| Formula | Space group | System | Method | Remark | Result | measured |
|---|---|---|---|---|---|---|
| FrRb2TaTe4 | I-42m, No. 121 | - | r²SCAN+rVV10 | - | E_f -0.93 eV atom⁻¹ | - |
| wolframite-type MgWO4 | - | - | PBEsol | without LO-TO splitting | highest-frequency Γ mode without LO–TO splitting 902 cm-1 | highest zone-centre phonon = 916.8 cm⁻¹ (wolframite, single crystal, Raman scattering) |
| LiNbO3-type MgTiO3 | R3c | Mg vacancy | r²SCAN with HSE06 band edges | - | trap depth Ec − Et (3+/2+) 4.19 eV; trap depth Ec − Et (2+/+) 4.03 eV | - |
| KSb4F13(100) | I-4, No. 82 | top layer F, then Sb, F, F, F, F and F | r2SCAN | - | calculated energy gap at the surface 4.95 eV | - |
| AlGa7N8 | P3m1 | - | DD-RSH-CAM | - | calculated energy gap 4.04 eV | - |
| FeNiSi2 | Cm, No. 8 | - | r²SCAN+SOC | - | m_orb(Ni) for M ∥ b 0.003 Bohr magnetons | - |
| cubic perovskite LiBaH3 | - | - | r2SCAN | - | static dielectric constant κ 13.7 | - |
| FeIr4Zn | - | (110) slab, around 8 angstroms thick, outermost iron swapped out for cobalt | BEEF-vdW | - | DOS near EF (about ±0.2 eV) 1.230 states/eV per atom; near-EF spin polarization -3.20 %; largest single-site spin moment (m_max) 2.392 Bohr magnetons | - |
| Ni7Pt2Cu | P-1, No. 2 | - | r2SCAN | - | Bader volume averaged over Ni sites 10.6 Å3; Bader volume averaged over Pt sites 16.5 Å3; Bader volume averaged over Cu sites 10.3 Å3 | - |
| MgAg5 | Cmmm | - | r2SCAN | - | per-atom electron population of the occupied Ag(4d) states 9.9; DOS-weighted average of E − EF over occupied Ag 4d states -4.97 eV | - |
| C6H4Ag2N4 | P21/c, No. 14 | - | r²SCAN+rVV10 shifted to the HSE06 gap | - | refractive index n (λ → ∞) 2.05; high-frequency dielectric constant ε∞ 4.21; refractive index at a wavelength of 589 nm 2.14; Δn(λ → ∞) 0.335; birefringence at a wavelength of 589 nm 0.373; νd 15 | - |
| W2Mo3Si3 | Ibam | - | r2SCAN | - | 5d-projected local density of states at the Fermi level per eV per tungsten atom 0.64; 4d-projected local density of states at the Fermi level per eV per molybdenum atom 0.69; 3p-projected local density of states at the Fermi level per eV per silicon atom 0.063 | - |
| Ti3Ir2In3 | P-62m, No. 189 | - | r2SCAN | - | shear modulus of elasticity 74.4 GPa; Young's modulus E 192 GPa; negative ratio of transverse to axial strain 0.29; theoretical density 10.3 g/cm³; bulk modulus under hydrostatic loading 150 GPa; universal anisotropy 0.11 | - |
| CdPo | F-43m, No. 216 | - | RPA@r²SCAN | - | E_f -0.35 eV atom⁻¹ | - |
| Al0.5625Ga0.4375As0.1875Sb0.8125/CdS0.375Se0.5Te0.125 on GaSb(110) | - | - | HSE06+SOC | this method failed a lab check: barrier for electrons | CBM of CdS0.375Se0.5Te0.125 relative to Al0.5625Ga0.4375As0.1875Sb0.8125 -1.047 eV | - |
| GdSeO3Cl(010) | Pnma, No. 62 | 10.5 Å thick film | HISS | - | magnetization M 1.17 μB/atom | - |
| Mg3PtCu2 | P-3m1, No. 164 | - | r2SCAN | - | shear modulus of elasticity 36.6 GPa; Young's modulus E 97.1 GPa; negative ratio of transverse to axial strain 0.33; theoretical density 7.15 g/cm³; bulk modulus under hydrostatic loading 93.5 GPa; universal anisotropy 4.8 | - |
| PbSnMgTe3 | C2/m, No. 12 | C2 ordered phase, 57% dissimilar pairs | r2SCAN | doubtful: a label or description may not fit the structure that was computed | threshold energy for strong absorption (10 per micrometer) 1.322 eV; R(589 nm) 51.71 %; refractive index at a wavelength of 589 nm 4.985; imaginary part of the refractive index at 589 nm 2.340; refractive index at a wavelength of 193 nm 1.460; imaginary part of the refractive index at 193 nm 1.936 | - |
| LuY7O12 | I212121, No. 24 | - | r2SCAN | - | high-frequency dielectric constant ε∞ 3.76; ionic part of the relative permittivity 9.02; optical refractive index 1.94; linear birefringence 0.002; reflectivity below the band gap 0.102; electronic part of the polarisability (αel) 33.9 Å³ per formula unit | - |
| Ba3CaTi2O8 | P-3m1, No. 164 | - | r2SCAN | - | bulk modulus B 78 GPa | - |
| A15 Cr3Ge | - | - | LDA | - | mean atomic volume 11.4 Å³/atom | - |
| film of tetragonal Hf3Ge (100) on monoclinic Lu2WO6 (100) | - | - | r²SCAN+rVV10 | - | shortest interatomic distance across the interface 2.00 Å; interfacial dipole energy -0.45 eV | - |
| MgY2Co2 | Immm | at 1.5 GPa | rMS-RPBEl | - | DOS near EF (about ±0.2 eV) 0.533 states/eV per atom | - |
| Ta2Nb6Mo | P-1 | - | r2SCAN | - | 5d-projected local density of states at the Fermi level per eV per tantalum atom 1.09; 4d-projected local density of states at the Fermi level per eV per niobium atom 1.05; 4d-projected local density of states at the Fermi level per eV per molybdenum atom 0.71 | - |